Measured properties

Researchers measured FeCl2 (lawrencite, rhombohedral, R-3m, hexagonal axes, 9 atoms per cell) and found that its unit-cell volume is 196.5 Å³, or 21.84 Å³ per atom.
When CaB2H12O10 (P2/c, 50 atoms per cell, diffraction) is measured, the unit-cell volume is 413.4 Å³, or 8.27 Å³ per atom.
When C10H6Cl4GaNSe2 (P-1, 48 atoms per cell, 295 K, diffraction) is measured, the unit-cell volume is 745.6 Å³, or 15.53 Å³ per atom.
When Tl3PbBr5 (P41, 36 atoms per cell, diffraction) is measured, the unit-cell volume is 1227 Å³, or 34.10 Å³ per atom.
When YMn6Sn6 (HfFe6Ge6-type hexagonal, P6/mmm, 13 atoms per cell, 300 K, x-ray diffraction) is measured, the unit-cell volume is 239.7 Å³, or 18.44 Å³ per atom.
Researchers measured Al(BMo)2 (Cmmm, Z = 2, powder) and found that its unit-cell volume is 111.5 Å³, or 11.15 Å³ per atom.
Researchers measured Pu2O3 (α, body-centred cubic, Ia-3, Z = 16) and found that its unit-cell volume is 1335 Å³, or 16.68 Å³ per atom.
When ZnAl2Te4 (defect chalcopyrite, I-4, 14 atoms per cell, 298 K, structure uncertain) is measured, the unit-cell volume is 420 Å³, or 30.00 Å³ per atom.
When InSb2Se4Br (C2/m, Z = 4, 293 K, diffraction) is measured, the unit-cell volume is 875.2 Å³, or 27.35 Å³ per atom.
When CsNb4Cl11 (Pmma, Z = 2, diffraction) is measured, the unit-cell volume is 746.2 Å³, or 23.32 Å³ per atom.
Researchers measured Na3ScB2O6 (P21/c, 24 atoms per cell, 153 K, diffraction) and found that its unit-cell volume is 267.1 Å³, or 11.13 Å³ per atom.
Researchers measured Ti2Ag2P2S11 (Pnma, 68 atoms per cell, 293 K, diffraction) and found that its unit-cell volume is 1406 Å³, or 20.68 Å³ per atom.